First-principles data

We ran LDA on rock-salt LiCl [Fm-3m, No. 225] and found that its Poisson's ratio (Hill average) is 0.227, its longitudinal speed of sound in a polycrystal is 5.821 km/s, its transverse speed of sound in a polycrystal is 3.458 km/s and its elastic Debye temperature is 458.4 K. In experiments on it, the Poisson's ratio is 0.245 (298 K), the longitudinal speed of sound is 5.273 km/s (rock salt, 295 K, Hill average of measured single-crystal constants, ultrasonic pulse), the transverse speed of sound is 3.058 km/s (298 K) and the Debye temperature is 429 K (rocksalt, calorimetric, low-temperature limit).